DFT results

| crystal | symmetry | system | theory | remark | result | lab value |
|---|---|---|---|---|---|---|
| BaCa6O17P4 | R-3m | - | r²SCAN | - | field gradient Vzz (Ba) 13.7 ×10²¹ V/m²; field gradient's asymmetry (Ba) 0.00; quadrupole coupling size (Ba) 78.1 MHz; highest NQR line (Ba) 39.0 MHz; field gradient Vzz (Ca) 2.55 ×10²¹ V/m²; field gradient's asymmetry (Ca) 0.69 | - |
| NiAlF5 | Immm | - | r2SCAN+U | - | field gradient Vzz (Ni) -8.94 ×10²¹ V/m²; field gradient's asymmetry (Ni) 0.04; quadrupole coupling size (Ni) 35.0 MHz; highest NQR line (Ni) 17.5 MHz; field gradient Vzz (Al) -0.54 ×10²¹ V/m²; field gradient's asymmetry (Al) 0.95 | - |
| TiCrMgS4 | Imma | - | r²SCAN | - | resistivity times mean free path along worst axis 309 ×10⁻¹⁶ Ω m²; spin polarisation of current 100 % | - |
| black elemental phosphorus | Cmce | ε_[100] = -0.75%, uniaxial | r2SCAN+D3(BJ) | without LO-TO splitting | top optical phonon 486 cm-1 | unstrained P (orthorhombic A17 black phosphorus, Cmce): highest zone-centre phonon 467 cm⁻¹ (Raman) |